Computed values

Compound, Space group, System, measured, Functional, Remark, Atomic volume [Å³/atom]
2H-GaP, -, -, GaP (F-43m): volume = 20.24 Å³/atom (diffraction), LDA, -, 20.1
ScInS2, R3m, -, -, r2SCAN+rVV10, -, 22.4
Fe7Al2, P-3m1, under an applied pressure of 3 GPa, -, HSE06, -, 12.4
W2Zr2S7Se, P3m1, -, -, GFN1-xTB (tight binding), doubtful: it relaxed to a cell whose proportions differ from the given one's by over 8%, 19.3
BiSbSTeSe, Cm, -, -, HSE06+D3(BJ), -, 27.2
CdZn4Te4S, I-4, -, -, r2SCAN+rVV10, -, 27.2
ZrPd3Si2, P6/mmm, -, -, HSE06, -, 15.9
K2YUTe4, P2/m, -, -, r2SCAN+rVV10, -, 36.0
Pb2CdI6, P-31m, -, -, rev-vdW-DF2, -, 42.4
YbGeBr4, P2/m, -, -, r2SCAN+rVV10, -, 30.3
SiTe2, I4/mcm, under an applied pressure of 4.5 GPa, -, BEEF-vdW, -, 24.7
BaIn2Te2Se2, Cccm, -, -, r2SCAN+rVV10, -, 34.7
ZrTi5Co6, Cmmm, -, -, r2SCAN, -, 13.9
TiMn2Ga, Fm-3m, biaxially strained by -1.2% in the (001) plane, -, r2SCAN, doubtful, 14.1
Li3IrO4, Cmmm, -, -, SevenNet-l3i5 (machine-learned potential), not the ground state, 9.3
Bi2O2Te, I4/mmm, -, -, HSE06, -, 20.1
Fe2Rh3Pt4, C2/m, -, -, r2SCAN, -, 14.2
C4H7LiO6, P2_1/c, -, "volume = 9.05 Å³/atom (100 K, diffraction)", r2SCAN+rVV10, -, 8.6
Ta2VRh9, P4/mmm, -, -, r2SCAN, -, 14.1
MgZnSnSiAs4, I-4, -, -, r2SCAN+rVV10, -, 24.2
WPt2, Immm, [100] axis strained uniaxially by -2.25%, -, r2SCAN+SOC, -, 15.0
Ni31Si12, P321, -, volume = 11.01 Å³/atom (diffraction), rVV10, -, 11.2
VNi6Cu, P-6m2, -, -, r2SCAN, -, 10.8
Ag2TeI6, R-3, -, -, LDA, -, 33.1
ordered Rb0.5Li0.5Br, R-3m, -, Rb0.5Li0.5Br (Cmcm): volume = 31.56 Å³/atom (diffraction), HSE06, -, 30.2
ScMnRhSi2, I-4m2, -, -, r2SCAN, -, 15.4
ordered Sc0.75In0.25N, C2/c, biaxially strained by +1.5% in the (001) plane, -, MACE-MPA-0 (machine-learned potential), -, 12.0
SrPu3Br8, R-3m, -, -, r2SCAN+rVV10, -, 34.5
LiH3N3C3Se3Cl, R3m, under an applied pressure of 4 GPa, -, r2SCAN+D3(BJ), -, 15.3
AlInGaBSb3As, Pm, -, -, PET-MAD-S 1.6 (machine-learned potential), -, 25.8
GaAl2NP2, Imm2, -, -, PET-OMAD-S+D3(BJ) (machine-learned potential), -, 16.3
V3GaC, Cmcm, under an applied pressure of 3 GPa, -, r2SCAN, -, 11.8